Crystal	Symmetry	Case	Theory	Remark	Result	experiment
MgIn11	P4/mmm	-	r2SCAN meta-GGA	-	orbital-resolved DOS at E_F for In 5s (eV⁻¹ per In atom) 0.13; orbital-resolved DOS at E_F for In 5p (eV⁻¹ per In atom) 0.29	-
Sn5Si2C	P3m1	-	r2SCAN meta-GGA	-	mean atomic volume 26.2 A^3/atom	-
SrCa2YPt	P4/mmm	-	r2SCAN meta-GGA	-	d_NN(Y–Pt) 2.73 Å; d_NN(Ca–Pt) 2.88 Å; d_NN(Sr–Ca) 3.97 Å	-
Ba13Au14Sb14(0001)	P-3	-	r2SCAN meta-GGA	-	work function 1.53 eV	-
P-4m2 HgCdTe2(001) [zincblende (100)] on C2/m Al2O3(100)	-	-	r2SCAN+rVV10 with HSE06 band edges	-	ΔE_v (HgCdTe2 relative to Al2O3) 3.22 eV; ΔE_c (HgCdTe2 relative to Al2O3) -2.98 eV	-
β-Ta3Ge	-	-	r2SCAN meta-GGA	-	relative change in cell parameter a (%) for a relative volume change of 1% 0.32; percent change in lattice parameter c per 1% change in volume 0.37	-
CrGeF6	R-3	-	MACE-MPA-0 (machine-learned potential)	doubtful: this method may have relaxed the cell to another structure than the given one	lowest q = 0 optical phonon frequency ν_opt (minus sign if imaginary) 55.57 cm^-1	-
Ca3SnI8	R-3m	-	r2SCAN+rVV10	-	electric field gradient (EFG) V_zz at tin nuclei 0.65 ×10²¹ V/m²; (V_xx − V_yy)/V_zz at the Sn site 0.00	-
TiMnTe4	P-3m1	at 1.5 GPa	rev-vdW-DF2	-	D(E) averaged from about 0.2 eV below to about 0.2 eV above E_F 0.630 states/eV per atom; DOS spin polarization near E_F -20.75 %; largest local spin magnetic moment μ_spin 2.861 Bohr magnetons	-
Yb4Rh7Sb6	Im-3m	-	r2SCAN meta-GGA	-	slope of ln(magnetic moment) vs. ln(volume) -0.38; bulk modulus (K) 120 GPa	-
NbPt2Al3	P4/mmm	-	PET-OMat-S (machine-learned potential)	-	lowest q = 0 optical phonon frequency ν_opt (minus sign if imaginary) 50.67 cm^-1	-
Ba6HfO8	Fm-3m	-	PBE0	-	magnetic moment per atom 0.00 Bohr magnetons per atom	-
SrO2	Immm	-	r2SCAN meta-GGA	has imaginary modes; without LO-TO splitting	highest optical phonon frequency at Γ 881 cm^-1	SrO2 (I4/mmm): highest zone-centre phonon = 865 cm⁻¹ (powder, Raman)
Y8Sn5Sb	I-4	-	r2SCAN meta-GGA	-	Fermi-level density of states 0.66 per eV per atom	-
Mg14CuGa	P-6m2	-	r2SCAN meta-GGA	-	bulk modulus K 44 GPa	-
BiAlPAs	Cc	-	SOGGA11-X	-	mean atomic volume 26.0 A^3/atom	-
LYB (Li6Y(BO3)3)	P2_1/c	-	r2SCAN meta-GGA	-	mean Bader atomic volume of lithium 3.1 Å3; mean Bader atomic volume of yttrium 12.0 Å3; mean Bader atomic volume of boron 1.7 Å3; mean Bader atomic volume of oxygen 16.8 Å3	-
Mg2Sn3O8(11-20)	P6_3mc	terminated by O over a half-occupied layer of Sn2O2 and Mg2SnO4	r2SCAN meta-GGA	-	specific surface energy 1.61 J/m²	-
In2O(AsO4)	P-1	-	r2SCAN meta-GGA	-	ΔH_f -1.60 eV per atom	-
ZrNb3Fe4Sb4	P-43m	double counting: fixed, bands: r2scan, kelvin: 600	r2SCAN+DMFT at 600 K with a fixed double counting	-	smaller of the magnetic-ion shares of the valence and conduction band edge states in DMFT, taken as 0 when no gap exists or a wide band sets it 0.00 %	-
Pd2Cu3Ag	P4/mmm	-	r2SCAN meta-GGA	-	per-atom electron population of the occupied Pd(4d) states 9.5; occupied Pd 4d band centre relative to E_F -2.72 eV; per-atom electron population of the occupied Cu(3d) states 9.8; occupied Cu 3d band centre relative to E_F -2.24 eV; per-atom electron population of the occupied Ag(4d) states 9.8; occupied Ag 4d band centre relative to E_F -5.10 eV	-
ZrTi2Ni(001)	Cmcm	no spin	r2SCAN meta-GGA	-	specific surface energy 2.23 J/m²	-
Hf5BN4	I4/m	at 3 GPa	PET-OMAD-S (machine-learned potential)	-	mean atomic volume 11.7 A^3/atom	-
CaAg3Rh4O12	Im-3	-	r2SCAN meta-GGA	-	λ_dip (reflectance) 410 nm; reflectivity at the bottom of the spectral dip 31 %	-